SrRhAg (#74) / DFT (r2SCAN) (remark: metallic, and in good metals electrons carry most of the heat) / bulk over shear modulus: 2.67 / longitudinal sound speed: 3.99 km/s / transverse sound speed: 2.00 km/s / mean sound speed: 2.24 km/s / Debye temperature: 242 K / minimum lattice thermal conductivity: 0.59 W/(m K)
TaMoC (C2/m) / DFT (r2SCAN) (remark: metallic, and in good metals electrons carry most of the heat) / bulk over shear modulus: 1.79 / longitudinal sound speed: 6.24 km/s / transverse sound speed: 3.53 km/s / mean sound speed: 3.92 km/s / Debye temperature: 495 K / minimum lattice thermal conductivity: 1.3 W/(m K)
C15H14Cl2CuN6O2 (#2) / r2SCAN+rVV10 / bulk over shear modulus: 2.77 / longitudinal sound speed: 3.52 km/s / transverse sound speed: 1.74 km/s / mean sound speed: 1.95 km/s / Debye temperature: 265 K / minimum lattice thermal conductivity: 0.81 W/(m K)
Ba7Pt(BO3)6 (#148) / DFT (r2SCAN) / bulk over shear modulus: 2.31 / longitudinal sound speed: 4.63 km/s / transverse sound speed: 2.43 km/s / mean sound speed: 2.71 km/s / Debye temperature: 330 K / minimum lattice thermal conductivity: 0.88 W/(m K)
FePdPtAg (#99) / DFT (r2SCAN) (remark: metallic, and in good metals electrons carry most of the heat) / bulk over shear modulus: 3.20 / longitudinal sound speed: 4.24 km/s / transverse sound speed: 1.99 km/s / mean sound speed: 2.24 km/s / Debye temperature: 270 K / minimum lattice thermal conductivity: 0.75 W/(m K)
TaPd6Ag (#123) / DFT (r2SCAN) (remark: metallic, and in good metals electrons carry most of the heat) / bulk over shear modulus: 2.84 / longitudinal sound speed: 4.61 km/s / transverse sound speed: 2.26 km/s / mean sound speed: 2.54 km/s / Debye temperature: 304 K / minimum lattice thermal conductivity: 0.82 W/(m K)
Ca5Sn3H (I4/mcm) / DFT (r2SCAN) (remark: metallic, and in good metals electrons carry most of the heat) / bulk over shear modulus: 1.54 / longitudinal sound speed: 4.46 km/s / transverse sound speed: 2.63 km/s / mean sound speed: 2.92 km/s / Debye temperature: 287 K / minimum lattice thermal conductivity: 0.59 W/(m K)
Nb5Ni (#65) / DFT (r2SCAN) (remark: metallic, and in good metals electrons carry most of the heat) / bulk over shear modulus: 3.42 / longitudinal sound speed: 5.41 km/s / transverse sound speed: 2.48 km/s / mean sound speed: 2.80 km/s / Debye temperature: 325 K / minimum lattice thermal conductivity: 0.88 W/(m K)
Ti2Pt2Au (#127) / DFT (r2SCAN) (remark: metallic, and in good metals electrons carry most of the heat) / bulk over shear modulus: 4.15 / longitudinal sound speed: 4.19 km/s / transverse sound speed: 1.79 km/s / mean sound speed: 2.02 km/s / Debye temperature: 237 K / minimum lattice thermal conductivity: 0.67 W/(m K)
Ba2SmReO6 (#225) / DFT (r2SCAN) / bulk over shear modulus: 2.46 / longitudinal sound speed: 5.50 km/s / transverse sound speed: 2.82 km/s / mean sound speed: 3.16 km/s / Debye temperature: 380 K / minimum lattice thermal conductivity: 1.0 W/(m K)
CsPdH2 (#63) / DFT (r2SCAN) (remark: metallic, and in good metals electrons carry most of the heat) / bulk over shear modulus: 3.24 / longitudinal sound speed: 2.57 km/s / transverse sound speed: 1.20 km/s / mean sound speed: 1.35 km/s / Debye temperature: 143 K / minimum lattice thermal conductivity: 0.35 W/(m K)
ordered Mg0.5Zn0.5Te (#160) / r2SCAN+rVV10 / bulk over shear modulus: 2.53 / longitudinal sound speed: 3.80 km/s / transverse sound speed: 1.94 km/s / mean sound speed: 2.17 km/s / Debye temperature: 206 K / minimum lattice thermal conductivity: 0.44 W/(m K)
Ni3Sn-type La3Al / DFT (r2SCAN) (remark: metallic, and in good metals electrons carry most of the heat) / bulk over shear modulus: 1.92 / longitudinal sound speed: 3.32 km/s / transverse sound speed: 1.84 km/s / mean sound speed: 2.05 km/s / Debye temperature: 195 K / minimum lattice thermal conductivity: 0.40 W/(m K) [experiment: La3Al (Pm-3m): Debye temperature = 160 K (single crystal, calorimetric, T^3 term of the low-temperature heat capacity in 5 T)]
Mn2Ni9Bi (#123) / DFT (r2SCAN) (remark: metallic, and in good metals electrons carry most of the heat) / bulk over shear modulus: 2.17 / longitudinal sound speed: 5.33 km/s / transverse sound speed: 2.85 km/s / mean sound speed: 3.18 km/s / Debye temperature: 413 K / minimum lattice thermal conductivity: 1.2 W/(m K)
Y2Rh6Si (#225) / DFT (r2SCAN) (remark: metallic, and in good metals electrons carry most of the heat) / bulk over shear modulus: 3.28 / longitudinal sound speed: 5.18 km/s / transverse sound speed: 2.41 km/s / mean sound speed: 2.71 km/s / Debye temperature: 318 K / minimum lattice thermal conductivity: 0.86 W/(m K)
AgB3O5 (Pna21) / DFT (r2SCAN) / bulk over shear modulus: 2.23 / longitudinal sound speed: 6.90 km/s / transverse sound speed: 3.66 km/s / mean sound speed: 4.09 km/s / Debye temperature: 579 K / minimum lattice thermal conductivity: 1.8 W/(m K)
La2Ir2In (#15) / DFT (r2SCAN) (remark: metallic, and in good metals electrons carry most of the heat) / bulk over shear modulus: 4.46 / longitudinal sound speed: 3.35 km/s / transverse sound speed: 1.39 km/s / mean sound speed: 1.57 km/s / Debye temperature: 163 K / minimum lattice thermal conductivity: 0.41 W/(m K)
C5H7N2O3PZn (P21/c) / r2SCAN+rVV10 / bulk over shear modulus: 2.00 / longitudinal sound speed: 3.81 km/s / transverse sound speed: 2.09 km/s / mean sound speed: 2.33 km/s / Debye temperature: 326 K / minimum lattice thermal conductivity: 0.98 W/(m K)
Ho5Ru19P12 (#189) / DFT (r2SCAN) (remark: metallic, and in good metals electrons carry most of the heat) / bulk over shear modulus: 2.39 / longitudinal sound speed: 6.00 km/s / transverse sound speed: 3.11 km/s / mean sound speed: 3.48 km/s / Debye temperature: 423 K / minimum lattice thermal conductivity: 1.1 W/(m K)
Y4PdTe2Se (#10) / r2SCAN+rVV10 (remark: metallic, and in good metals electrons carry most of the heat) / bulk over shear modulus: 1.97 / longitudinal sound speed: 4.26 km/s / transverse sound speed: 2.34 km/s / mean sound speed: 2.61 km/s / Debye temperature: 260 K / minimum lattice thermal conductivity: 0.56 W/(m K)
Ba2Pt4InGa3 (P-4m2) / DFT (r2SCAN) (remark: metallic, and in good metals electrons carry most of the heat) / bulk over shear modulus: 5.48 / longitudinal sound speed: 3.28 km/s / transverse sound speed: 1.26 km/s / mean sound speed: 1.42 km/s / Debye temperature: 152 K / minimum lattice thermal conductivity: 0.41 W/(m K)
Ta3Mn (#123) / DFT (r2SCAN) (remark: metallic, and in good metals electrons carry most of the heat) / bulk over shear modulus: 2.63 / longitudinal sound speed: 4.66 km/s / transverse sound speed: 2.34 km/s / mean sound speed: 2.62 km/s / Debye temperature: 309 K / minimum lattice thermal conductivity: 0.81 W/(m K)
ordered InAs0.875P0.125 (#216) / r2SCAN+rVV10 / bulk over shear modulus: 2.10 / longitudinal sound speed: 4.27 km/s / transverse sound speed: 2.30 km/s / mean sound speed: 2.57 km/s / Debye temperature: 253 K / minimum lattice thermal conductivity: 0.54 W/(m K)
Cr(PO4)F (#2) / r2SCAN+U / bulk over shear modulus: 1.47 / longitudinal sound speed: 5.68 km/s / transverse sound speed: 3.39 km/s / mean sound speed: 3.75 km/s / Debye temperature: 494 K / minimum lattice thermal conductivity: 1.4 W/(m K)
CoSn3Te (P21) / r2SCAN+rVV10 (remark: metallic, and in good metals electrons carry most of the heat) / bulk over shear modulus: 1.96 / longitudinal sound speed: 3.83 km/s / transverse sound speed: 2.11 km/s / mean sound speed: 2.35 km/s / Debye temperature: 242 K / minimum lattice thermal conductivity: 0.53 W/(m K)
RbMg(CO3)F (#189) / DFT (r2SCAN) / bulk over shear modulus: 2.26 / longitudinal sound speed: 5.75 km/s / transverse sound speed: 3.04 km/s / mean sound speed: 3.39 km/s / Debye temperature: 428 K / minimum lattice thermal conductivity: 1.2 W/(m K)
Rh2O3(II)-type Fe2O3 / r2SCAN+U / bulk over shear modulus: 2.24 / longitudinal sound speed: 7.98 km/s / transverse sound speed: 4.22 km/s / mean sound speed: 4.72 km/s / Debye temperature: 655 K / minimum lattice thermal conductivity: 2.0 W/(m K) [experiment: Fe2O3 (hematite, R-3c): longitudinal speed of sound = 7780 m/s (sample density 5.007 g/cm3), transverse speed of sound = 4.32 km/s (mean value for mineral), Debye temperature = 660 K (from elastic constants)]
K3GdBr3Cl3 (#146) / r2SCAN+rVV10 / bulk over shear modulus: 3.08 / longitudinal sound speed: 2.80 km/s / transverse sound speed: 1.33 km/s / mean sound speed: 1.50 km/s / Debye temperature: 137 K / minimum lattice thermal conductivity: 0.29 W/(m K)
Ca3Ni3PdO8 (#166) / r2SCAN+U / bulk over shear modulus: 1.85 / longitudinal sound speed: 6.97 km/s / transverse sound speed: 3.91 km/s / mean sound speed: 4.35 km/s / Debye temperature: 570 K / minimum lattice thermal conductivity: 1.6 W/(m K)
CaPd6Ge4 (#187) / DFT (r2SCAN) (remark: metallic, and in good metals electrons carry most of the heat) / bulk over shear modulus: 3.14 / longitudinal sound speed: 4.76 km/s / transverse sound speed: 2.25 km/s / mean sound speed: 2.53 km/s / Debye temperature: 297 K / minimum lattice thermal conductivity: 0.80 W/(m K)
Y5PdAg4 (#123) / DFT (r2SCAN) (remark: metallic, and in good metals electrons carry most of the heat) / bulk over shear modulus: 2.56 / longitudinal sound speed: 4.08 km/s / transverse sound speed: 2.07 km/s / mean sound speed: 2.32 km/s / Debye temperature: 241 K / minimum lattice thermal conductivity: 0.56 W/(m K)
La3Ni2Ir7 (R-3m) / DFT (r2SCAN) (remark: metallic, and in good metals electrons carry most of the heat) / bulk over shear modulus: 3.10 / longitudinal sound speed: 4.37 km/s / transverse sound speed: 2.07 km/s / mean sound speed: 2.33 km/s / Debye temperature: 267 K / minimum lattice thermal conductivity: 0.70 W/(m K)